Compound & Symmetry & experiment & Theory & Result \\
\hline
CsTlGeTe$_5$ & I4/mcm & - & r²SCAN+rVV10 & V$_{zz}$(Cs) 0.76 ×10²¹ V/m²; EFG asymmetry parameter η at the Cs site 0.00; Cs NQCC (absolute value) 0.063 MHz; highest ν$_{NQR}$(Cs) 0.014 MHz; V$_{zz}$(Tl) 6.95 ×10²¹ V/m²; EFG asymmetry parameter η at the Tl site 0.00 \\
Sr$_3$Sn$_2$Bi$_4$ & C2/c & - & r²SCAN+rVV10 & V$_{zz}$(Sn) 11.2 ×10²¹ V/m²; EFG asymmetry parameter η at the Sn site 0.97 \\
RbGe2SbCl8 & P-1 & - & r²SCAN+rVV10 & V$_{zz}$(Rb) -3.60 ×10²¹ V/m²; EFG asymmetry parameter η at the Rb site 0.34; Rb NQCC (absolute value) 11.6 MHz; highest ν$_{NQR}$(Rb) 5.92 MHz; V$_{zz}$(Ge) -15.3 ×10²¹ V/m²; EFG asymmetry parameter η at the Ge site 0.15 \\
K$_2$CoBr$_6$ & R$\bar{3}$m & - & r²SCAN+U+rVV10 & V$_{zz}$(K) 0.01 ×10²¹ V/m²; V$_{zz}$(Co) 10.6 ×10²¹ V/m²; EFG asymmetry parameter η at the Co site 0.00; Co NQCC (absolute value) 107 MHz; highest ν$_{NQR}$(Co) 23.0 MHz; V$_{zz}$(Br) 38.3 ×10²¹ V/m² \\
HfIn2 & Cmcm & - & DFT-r2SCAN & V$_{zz}$(Hf) -11.3 ×10²¹ V/m²; EFG asymmetry parameter η at the Hf site 0.99; Hf NQCC (absolute value) 919 MHz; highest ν$_{NQR}$(Hf) 176 MHz \\
Ba$_3$HfV$_2$O$_9$ & C2 & - & r²SCAN+U & V$_{zz}$(Hf) -7.26 ×10²¹ V/m²; EFG asymmetry parameter η at the Hf site 0.42; Hf NQCC (absolute value) 592 MHz; highest ν$_{NQR}$(Hf) 124 MHz; V$_{zz}$(V) -2.96 ×10²¹ V/m²; EFG asymmetry parameter η at the V site 0.26 \\
YZrPd$_4$Al$_2$ & P$\bar{6}$m2 & - & DFT-r2SCAN & V$_{zz}$(Y) -5.85 ×10²¹ V/m²; EFG asymmetry parameter η at the Y site 0.00; V$_{zz}$(Zr) -7.02 ×10²¹ V/m²; EFG asymmetry parameter η at the Zr site 0.00; Zr NQCC (absolute value) 29.9 MHz; highest ν$_{NQR}$(Zr) 8.96 MHz \\
RbNi$_2$F$_6$ & Fd$\bar{3}$m & - & r²SCAN+U & V$_{zz}$(Ni) -0.32 ×10²¹ V/m²; EFG asymmetry parameter η at the Ni site 0.02; Ni NQCC (absolute value) 1.27 MHz; highest ν$_{NQR}$(Ni) 0.634 MHz; V$_{zz}$(F) 14.5 ×10²¹ V/m² \\
Bi2W2O9 & Pbcn & - & DFT-r2SCAN & V$_{zz}$(Bi) -41.1 ×10²¹ V/m²; EFG asymmetry parameter η at the Bi site 0.45; Bi NQCC (absolute value) 420 MHz; highest ν$_{NQR}$(Bi) 68.8 MHz; V$_{zz}$(W) -27.7 ×10²¹ V/m²; EFG asymmetry parameter η at the W site 0.50 \\
Zr$_6$TiRh$_5$ & Immm & - & DFT-r2SCAN & V$_{zz}$(Ti) -0.46 ×10²¹ V/m²; EFG asymmetry parameter η at the Ti site 0.49; Ti NQCC (absolute value) 2.73 MHz; highest ν$_{NQR}$(Ti) 0.572 MHz \\
LiAgPd$_2$F$_8$ & Cmmm & - & DFT-r2SCAN & V$_{zz}$(Li) -0.048 ×10²¹ V/m²; EFG asymmetry parameter η at the Li site 0.08; Li NQCC (absolute value) 0.047 MHz; highest ν$_{NQR}$(Li) 0.023 MHz; V$_{zz}$(Ag) 1.19 ×10²¹ V/m²; EFG asymmetry parameter η at the Ag site 0.64 \\
cubic CsPbBr3 & Pm-3m & CsPbBr3 (Pnma): NQR frequency = 68.06 MHz (for Br, for ⁷⁹Br, the higher of two lines, at room temperature, by nuclear quadrupole resonance, on a powder) & r²SCAN+rVV10 & V$_{zz}$(Cs) 0.00 ×10²¹ V/m²; V$_{zz}$(Pb) 0.00 ×10²¹ V/m²; V$_{zz}$(Br) 18.6 ×10²¹ V/m²; EFG asymmetry parameter η at the Br site 0.00; Br NQCC (absolute value) 139 MHz; highest ν$_{NQR}$(Br) 69.5 MHz \\
Au$_8$InSi$_2$ & C2/m & - & DFT-r2SCAN & V$_{zz}$(In) 20.8 ×10²¹ V/m²; EFG asymmetry parameter η at the In site 0.08; In NQCC (absolute value) 388 MHz; highest ν$_{NQR}$(In) 64.6 MHz; V$_{zz}$(Si) -2.20 ×10²¹ V/m²; EFG asymmetry parameter η at the Si site 0.95 \\
La$_5$Pd$_2$Bi & I4/mcm & - & DFT-r2SCAN & V$_{zz}$(Pd) -2.68 ×10²¹ V/m²; EFG asymmetry parameter η at the Pd site 0.53; Pd NQCC (absolute value) 42.8 MHz; highest ν$_{NQR}$(Pd) 12.2 MHz; V$_{zz}$(Bi) -3.68 ×10²¹ V/m²; EFG asymmetry parameter η at the Bi site 0.00 \\
La$_2$CoPd$_3$As$_4$ & P$\bar{4}$m2 & - & DFT-r2SCAN & V$_{zz}$(La) 0.40 ×10²¹ V/m²; EFG asymmetry parameter η at the La site 0.42; La NQCC (absolute value) 1.97 MHz; highest ν$_{NQR}$(La) 0.415 MHz; V$_{zz}$(Co) -3.77 ×10²¹ V/m²; EFG asymmetry parameter η at the Co site 0.00 \\
Ba2TaNbO6 & Fm-3m & - & DFT-r2SCAN & V$_{zz}$(Ba) 0.07 ×10²¹ V/m²; EFG asymmetry parameter η at the Ba site 0.00; Ba NQCC (absolute value) 0.422 MHz; highest ν$_{NQR}$(Ba) 0.211 MHz; V$_{zz}$(Nb) -0.17 ×10²¹ V/m²; EFG asymmetry parameter η at the Nb site 0.00 \\